According to r²SCAN, La6UO12 [R-3] has a cell volume per atom of 17 A^3/atom. When La6UO12 (R-3) is measured, the volume is 16.62 Å³/atom (diffraction).
At the r²SCAN level, La2CdH2 [I4/mmm] (wavelength: 633, thickness: 10) shows a minimum plasma energy over polarizations of 2.07 eV, a width of the transparency window above the lowest plasmon of 0.00 eV, a reflectivity R(λ = 633 nm) of 55 %, a plasmonic FOM (−Re ε/Im ε) at 633 nm of 0.05, a lightness L* of 80 and an a* (CIE 1976 L*a*b*) of -8.
According to PET-MAD-S 1.6 (machine-learned potential), Na3OCl [Pm-3m] (+1.5% biaxial strain in the (001) plane, other dimensions held) has an energy difference ΔE with respect to the unstrained lattice of 2.206 meV per atom and a mean in-plane stress σ∥ (positive = tensile) of 1.282 GPa.
At the r²SCAN level, A15 SiV₃ [No. 223] shows a shear elastic modulus of 86 GPa.